Computed values

| formula | space group | system | theory | result | experiment |
|---|---|---|---|---|---|
| CaNi2Ga | Fm-3m | (110) surface, no spin | r2SCAN | surface energy 0.39 J m-2 | - |
| lithium hydride Li3H2 | P-3m1, No. 164 | - | r2SCAN | mass per unit volume 0.74 g/cm³; energy above the convex hull of competing phases 38 meV atom⁻¹; cohesive energy 2.22 eV per atom; density of states at the Fermi level 0.10 per eV per atom | - |
| zincblende aluminum arsenide | F-43m, No. 216 | +0.8% uniaxial strain along [001] | PET-OMAD-S (machine-learned potential) | V/N 23.0 Å^3/atom | unstrained AlAs (F-43m): volume = 22.67 Å³/atom (diffraction) |
| ordered Sn0.25Si0.75 | P3m1, No. 156 | +2% biaxial strain in the (0001) plane | LAK | E_strained − E_unstrained 10.60 meV atom⁻¹; mean in-plane stress (negative in compression) 3.421 GPa | - |